In experiments on CoGe (P213), the band gap is 0 eV (metallic, no gap). According to BEEF-vdW, CoGe [P6/mmm] has a theoretical band gap of 0.00 eV.
According to DFT-HSE06, Rb4U3O10 [Cmmm, orthorhombic] has a theoretical band gap of 2.82 eV.